DFT results

With r2SCAN+rVV10, we obtain for Sn2P2S6 (R-3) a mean atoms-in-molecules (AIM) basin volume for Sn of 23.9 Å^3, a mean atoms-in-molecules (AIM) basin volume for P of 11.2 Å^3 and a mean atoms-in-molecules (AIM) basin volume for S of 28.4 Å^3.
With r2SCAN+SOC, we obtain for holes in K2CdSe2O6 (R-3m, no. 166) (remark: The holes are so heavy that they may hop rather than move in bands, which the calculation assumes) a maximum S²σ/τ at 300 K of 11 ×10¹⁰ W/(m K² s), a maximum S²σ/τ at 600 K of 11 ×10¹⁰ W/(m K² s) and a maximum S²σ/τ at 900 K of 11 ×10¹⁰ W/(m K² s).
Calculations on Ti4Pb3SrO12 (Amm2, no. 38) with HSEsol yield a calculated maximum gap around the Fermi energy of 3.176 eV and a calculated E_LUMO − E_HOMO of 3.176 eV.
With PBEsol, we obtain for CuPd7 (Fm-3m, no. 225) a bulk modulus K of 200 GPa.
With PET-MAD-S 1.6+D3(BJ) (machine-learned potential), we obtain for AlPdHfLi (F-43m, no. 216) an atomic volume of 15 Å^3/atom.
With r2SCAN, we obtain for MgAgZn2 (I-4m2) a bulk modulus K of 78 GPa.
With r2SCAN, we obtain for the (100) surface of Heusler Ru2TiSn (Fm-3m) (ending in half a plane of Ru over TiSn) a surface formation energy of 2.6 J/m^2.
With r2SCAN, we obtain for YB2C2 (I4/mcm, no. 140) an yttrium 4d density of states at the Fermi energy per eV per yttrium atom of 0.43, a boron 2p density of states at the Fermi energy per eV per boron atom of 0.090 and a carbon 2p density of states at the Fermi energy per eV per carbon atom of 0.046.
Calculations on BeHg4Se5 (I-4, no. 82) with HSE06+SOC yield an intrinsic S at 300 K of -700 uV/K, an intrinsic S at 600 K of -341 uV/K and an intrinsic S at 900 K of -226 uV/K.
Calculations on SnGe4O9 (C2, no. 5) with r2SCAN yield a Kurtz–Perry effective second-harmonic generation coefficient d_KP of 0.82 pm/V, a maximum SHG coefficient d for parallel pump and harmonic polarizations of 1.40 pm/V and a nonlinear optical Miller delta δ_M of 0.040 pm/V.
Calculations on Ba4La4Cu4O9(BO3)3 (Pmm2) with r2SCAN+U yield a Bader partial charge averaged over Ba sites of 1.58 e, a Bader partial charge averaged over La sites of 2.14 e, a Bader partial charge averaged over Cu sites of 0.98 e, a Bader partial charge averaged over B sites of 2.39 e and a Bader partial charge averaged over O sites of -1.44 e.
Calculations on Mg23Ba6 (Fm-3m, no. 225) with r2SCAN yield an electric field gradient V_zz at Ba of 8.21 ×10²¹ V/m², a barium electric field gradient (EFG) asymmetry parameter of 0.00, a Ba quadrupolar coupling constant C_Q (absolute value) of 46.8 MHz and a frequency of the uppermost Ba NQR line of 23.4 MHz.
Calculations on Nb2NdCs3O8 (P-3m1, no. 164) with r2SCAN yield a m_h* (ab plane) of 7.0 m₀ and a hole eff. mass (c direction) of 4.3 m₀.
With r2SCAN, we obtain for In3Sc5Sr (P63/mcm, no. 193) a bare plasma frequency ω_pl of 1.93 eV, a √⟨v_F²⟩ of 2.17 ×10⁵ m/s, a product of electrical resistivity ρ and carrier mean free path λ of 33.9 ×10⁻¹⁶ Ω m², a lowest free-carrier plasma energy of 1.71 eV, a plasma frequency along the direction where it is highest of 2.30 eV and a ρλ along the most favorable axis of 22.2 ×10⁻¹⁶ Ω m².
With LDA, we obtain for Rh3P3I5Cl (P31m) a bulk modulus K of 45 GPa.
Calculations on Ag2GaS3 (Cc) with r2SCAN yield a silver 4d density of states at the Fermi energy per eV per silver atom of 0.52, a gallium 4s density of states at the Fermi energy per eV per gallium atom of 0.007, a gallium 4p density of states at the Fermi energy per eV per gallium atom of 0.038 and a sulfur 3p density of states at the Fermi energy per eV per sulfur atom of 0.84.
Calculations on the (20-1) surface of Hf5ZrN6 (C2/m) with r2SCAN yield a surface formation energy of 1.7 J/m^2.
Calculations on the point defect Te_{S} in AlCuTeS (Cc, no. 9) with r2SCAN with HSE06 band edges yield a (0/2−) transition level above the valence band of 2.43 eV and a (0/2−) transition level below the conduction band of 0.05 eV.
Calculations on conduction-band electrons in Bi4Se5S (C2/m, no. 12) with HSE06+SOC yield a maximum S²σ/τ at 300 K of 6.2 ×10¹⁰ W/(m K² s), a maximum S²σ/τ at 600 K of 17 ×10¹⁰ W/(m K² s) and a maximum S²σ/τ at 900 K of 27 ×10¹⁰ W/(m K² s).
With r2SCAN, we obtain for the (100) face of ScLaF6 (Fm-3m, no. 225) (top layer F, then LaScF4) a surface formation energy of 0.6 J/m^2.
Calculations on SrLiBO3 (P21/c, no. 14) with r2SCAN yield a one-dimensional rms displacement of Li atoms at 0 K of 0.081 Å, a one-dimensional rms displacement of Sr atoms at 0 K of 0.040 Å, a one-dimensional rms displacement of B atoms at 0 K of 0.053 Å and a one-dimensional rms displacement of O atoms at 0 K of 0.060 Å.
Calculations on the point defect Mg_{Si} in 3C-carborundum with DD-RSH-CAM (remark: further charges may be stable) yield a no-phonon line energy for electron trapping by the defect in charge state 0 of 1.38 eV, an E_rel (e⁻ capture at q = 0) of 0.35 eV, a mean phonon energy of the q → q − 1 electron-capture transition with q = 0 of 61 meV, a lower bound on the electron–phonon coupling strength (Huang–Rhys S) for electron capture at defect charge 0 of 5.8, a classical barrier for electron capture by multiphonon emission at a center of charge 0 of 0.76 eV and a peak photon energy emitted if electron capture by the 0 charge state is radiative of 1.03 eV.
With r2SCAN+rVV10, we obtain for C10H7N5O2 (Cc, no. 9) a stiffness coefficient c11 of 17.6 GPa, a stiffness coefficient c12 of 8.9 GPa, a stiffness coefficient c13 of 8.4 GPa, a stiffness coefficient c22 of 26.8 GPa, a stiffness coefficient c23 of 15.7 GPa and a stiffness coefficient c33 of 22.2 GPa.
Calculations on wolframite-type magnesium molybdate with HSE06+BSE yield an E_b (lowest direct exciton) of 0.932 eV, an energy of the lowest optically active exciton of 3.111 eV and a refractive index n at 589 nm with electron-hole interaction of 2.302. In the lab, MgMoO4 (C2/m) shows a refractive index of 1.83 (powder, at 589 nm, middle principal value, grain immersion in white light).
Calculations on MnGeO4 (Pmn21) with Boltzmann equation in r2SCAN (remark: without scattering by spins) yield a r2SCAN BTE lattice thermal conductivity at 300 K, averaged over x, y and z of 37.28 W/(m K).
With r2SCAN+rVV10, we obtain for MnZr4Te8 (C2/m) (remark: metallic, and in good metals electrons carry most of the heat) a ratio of bulk modulus to shear modulus of 1.41, a compressional wave velocity of 3.57 km/s, a v_t of 2.15 km/s, an average sound velocity of 2.38 km/s, a θ_Debye of 232 K and a minimum phonon thermal conductivity of 0.47 W/(m K).
With r2SCAN, we obtain for NiSi (Pmmn) a bulk resistivity at room temperature of 10 μΩ cm. In the lab, NiSi (Pnma) shows a resistivity of 14 μΩ cm.
Calculations on γ-barium metaphosphate with r2SCAN yield a G of 25.8 GPa, a Young's modulus E of 67.5 GPa, a Poisson's ratio of 0.31, a ρ_calc of 3.88 g/cm^3, a bulk modulus −V(∂P/∂V) of 57.2 GPa and an elastic anisotropy (universal index) of 0.81. In the lab, BaP2O6 (amorphous) shows a density of 3.66 g/cm³ (melt-quenched glass).
Calculations on Al6C3N2 (R-3m, no. 166) with HSE06 yield a calculated smallest valence-to-conduction band separation at the same k-point of 3.27 eV, a ρ_calc of 3.16 g/cm^3 and an energy relative to the most stable decomposition products of 56 meV per atom. Experimentally, it has a density of 3.04 g/cm³.
Calculations on La3FeSn3 (C2/m) with r2SCAN yield a Fermi-level DOS including spin-orbit effects of 0.47 per eV per atom.
Calculations on Ti2PbO6 (C2/m, no. 12) with r2SCAN yield a ρ_calc of 6.10 g/cm^3, an energy relative to the most stable decomposition products of 17 meV per atom and an E_coh of 5.77 eV/atom.
With HSE06, we obtain for the (11-20) face of AlGaBa (P-6m2, no. 187) (13.3 Å film) a work function of 3.2 eV.